DFT results

Crystal; Symmetry; Functional; Electronic specific heat coefficient γ [mJ/(mol K²)]; experiment
LaCuSb2; P4/nmm; PBEsol with the coupling to phonons; 4.36; Sommerfeld coefficient = 4.64 mJ/(mol K²) (by relaxation calorimetry, on a single crystal)
hexagonal niobium diboride; -; PBEsol with the coupling to phonons; 4.06; Sommerfeld coefficient = 2.22 mJ/(mol K²) (roughly, below 10 K, by relaxation calorimetry, on a polycrystal)